When the point defect Mn_i in indium(III) phosphide is calculated with r²SCAN+rVV10 with HSE06 band edges (remark: further charges may be stable), the unpaired electrons (charge +2) is 5 and the unpaired electrons (charge +1) is 4.
When rubidium carbodiimide [C2/m, monoclinic] is calculated with r2SCAN, the hole mass (along b) is 1.1 m_e and the hole mass (at 12° from the normal to the ab plane) is 11 m_e.
We ran HSE06 on ordered Y3PSe0.5S1.5 [C2/m, monoclinic] and found that its calculated band gap is 0.00 eV.
When TbThSe2 [R-3m, rhombohedral] is calculated with r²SCAN with the coupling to phonons, the Sommerfeld coefficient γ in r2SCAN is 10.89 mJ/(mol K²).
We ran PBEsol on the point defect Sn_Ga (site 3 of 4) in ordered In0.2Ga0.8P0.8As0.2 [Imm2, orthorhombic] (site fraction 1/12) and found that its substitution energy is 1.56 eV.
In the lab, unstrained MoN (P63mc) shows a band gap of 0 eV (a metal, no gap). When MoN [Pnma] (-2.4% uniaxial strain along [001]) is calculated with PBEsol, the calculated band gap is 0.00 eV.
When TiCuGeAs [P4/nmm, tetragonal] is calculated with r2SCAN, the colour CIELAB (L*) is 76, the colour CIELAB (a*) is 0.00, the colour CIELAB (b*) is -1 and the colour CIELAB (C*) is 1.
When PdPt8In2 [Immm] is calculated with r2SCAN, the plasma frequency is 4.11 eV, the rms Fermi velocity is 3.62 ×10⁵ m/s, the resistivity times mean free path is 12.2 ×10⁻¹⁶ Ω m², the lowest plasma frequency is 3.39 eV, the highest plasma frequency is 4.70 eV and the resistivity times mean free path along best axis is 9.72 ×10⁻¹⁶ Ω m².
When the Pd2RhTe4(2 0 -1) surface [C2/m, monoclinic] (Te termination above Pd) is calculated with r2SCAN, the tensile surface stress averaged over directions is 1.4 N/m.
We ran r²SCAN+U+rVV10 on nickel metavanadate [P42/mnm, tetragonal] and found that its net magnetic moment is 0.00 μB/atom.
We ran r²SCAN+U on HfTi2O5 [Cc, monoclinic] and found that its density is 6.58 g/cm³ and its energy above competing phases is 26 meV/atom.
We ran r2SCAN on LAMOX [P1, triclinic] and found that its electron density of states mass is 6.9 m_e, its effective density of conduction states at 300 K is 4.6e+20 per cm³, its distance to the next conduction band is 0.11 eV, its hole mass is 3.4 m_e, its hole density of states mass is 4.8 m_e and its effective density of valence states at 300 K is 2.6e+20 per cm³.